Formula  Space group  Case  Theory  Result  measured
Pt2Nb  Immm, no. 71  -0.8% biaxial strain parallel to (001)  hybrid DFT (HSE06)  softest optical mode frequency at q = 0 (negative if unstable) 111.4 1/cm  -
Cd3MgS3Te  Cm, no. 8  -  TASK  computed largest spacing between adjacent energy levels near the Fermi level 2.038 eV; computed highest occupied to lowest unoccupied eigenvalue gap 2.038 eV  -
MgCaP2Se6  R3, no. 146  nanosheet, 4-layer stack  DFT-LDA  surface electron affinity χ 4.3 eV  -
Ni3Nb  Pmmn, no. 59  -  PET-OMat (a learned potential that was trained on PBE), at its own relaxed structure and not DFT's  formation energy per atom -0.3 eV/atom  formation enthalpy = -127.2 kJ/mol, or -0.3296 eV/atom (powder, calorimetry)